r2SCAN+rVV10 run on WPo3O9 (space group R-3) finished: low-frequency dielectric constant = 62.2
r²SCAN run on BiGaO3 (space group R3c) finished: low-frequency dielectric constant = 38.0
r²SCAN run on BaTiSi3O9 (space group P-6c2) finished: low-frequency dielectric constant = 10.5
GGA-PBE run on MgO, (001)-plane biaxial strain: +2.4% finished: low-frequency dielectric constant = 12.8 [measured: unstrained MgO (Fm-3m): static permittivity 9.65 (298 K, dielectric measurement)]
r2SCAN+rVV10 run on β-Li3PO4 (space group Pmn21) finished: low-frequency dielectric constant = 5.2
r2SCAN+rVV10 run on BaP3 (space group C2/m) finished: low-frequency dielectric constant = 14.0
GGA-PBEsol run on ScYGaN3 (space group P3m1) finished: low-frequency dielectric constant = 50.6
r²SCAN run on defect pyrochlore NaSbO3 finished: low-frequency dielectric constant = 10.0